PBE0-1/3 run on MgV2O6 (C2/m), -3.6% uniaxial strain along [100], other dimensions held (remark: doubtful: a label or description may not fit the structure that was computed) finished: theoretical E_g^dir = 5.910 eV
DFT (PBEsol) run on silver iron oxide (AgFeO2) (I-42d, No. 122) finished: theoretical E_g^dir = 0.527 eV; vs expt.: AgFeO2 (3-layer polytype, R-3m): optical gap = 1.82 eV (powder, diffuse reflectance)
DD-RSH-CAM run on MgPbAsP (I212121) finished: theoretical E_g^dir = 0.645 eV
HSE06 hybrid DFT run on Cu4Hg2SnGeSe8 (Amm2, No. 38), cell parameters taken from Cu4Hg2SnGeS8 finished: theoretical E_g^dir = 0.799 eV
DFT (PBEsol) run on FrLuSe2 (R-3m, No. 166), (11-20)-oriented surface, 8.2 Å thin film finished: theoretical E_g^dir = 1.918 eV
CAM-B3LYP run on Sn2SiSe6 (R-3) finished: theoretical E_g^dir = 3.797 eV
DFT (PBEsol) run on PbCd6S7 (R3m, No. 160) finished: theoretical E_g^dir = 1.159 eV
HSE06 hybrid DFT run on Al4AsSb3 (Amm2), at 1 GPa finished: theoretical E_g^dir = 1.181 eV
r2SCAN+rVV10 run on RbAuF6 (R-3, No. 148) finished: theoretical E_g^dir = 2.652 eV
M05 run on InAl2P3 (Imm2, No. 44), (001) plane strained biaxially by +2.4% finished: theoretical E_g^dir = 3.498 eV
DFT-LDA run on Pb5Se2Te3 (R-3m, No. 166), (11-20)-oriented surface, 8.9 Å thin film finished: theoretical E_g^dir = 0.966 eV
rSCAN run on spinel zinc gallium oxide (Fd-3m, No. 227) finished: theoretical E_g^dir = 3.356 eV